Computed values

| compound | space group | case | theory | result | experiment |
|---|---|---|---|---|---|
| PtS | P42/mmc | -2.25% uniaxial strain along [001] | DFT-PBEsol | volume 18.3 Å³/atom | unstrained PtS (P42/mmc): volume = 18.36 Å³/atom (diffraction) |
| tetragonal LuZrGe | P4/nmm, tetragonal | - | PBEsol with the coupling to phonons | Sommerfeld coefficient γ 7.08 mJ/(mol K²) | - |
| tetragonal AlBN₂ | P4̄m2, tetragonal | +4.5% biaxial strain parallel to (001), zero out-of-plane strain | DFT (LDA) | energy relative to the unstrained cell 58.06 meV/atom; mean in-plane stress, positive in tension 23.76 GPa | - |
| rhombohedral BaPaP₂ | R3̄m, rhombohedral | - | DFT-PBEsol | volume 26.4 Å³/atom | - |
| Ba3Sn2O5(OH)4 | P-1 | - | r²SCAN+rVV10 | magnetic moment 0.00 μB/atom | - |
| tetragonal Cs₂SnBr₅Cl | I4mm, tetragonal | - | PET-OMat-S (machine-learned potential) | shear modulus (Hill average) 3.83 GPa; Young's modulus (Hill average) 9.90 GPa; highest zone-centre vibration of the computed cell 256.7 cm⁻¹; energy of mixing from Cs2SnCl6 and Cs2SnBr6 in the Fm-3m structure 1.618 meV/atom; Poisson's ratio (Hill average) 0.291; longitudinal speed of sound in a polycrystal 1.835 km/s | - |
| cubic Cs₂NaCrCl₆ | Fm3̄m, cubic | - | time-dependent LDA | main peak of electron energy loss by TDDFT 22.4 eV | - |
| tetragonal Zr₄CN₃ | P4/mmm, tetragonal | - | DFT (r2SCAN) | formation energy -1.75 eV/atom | - |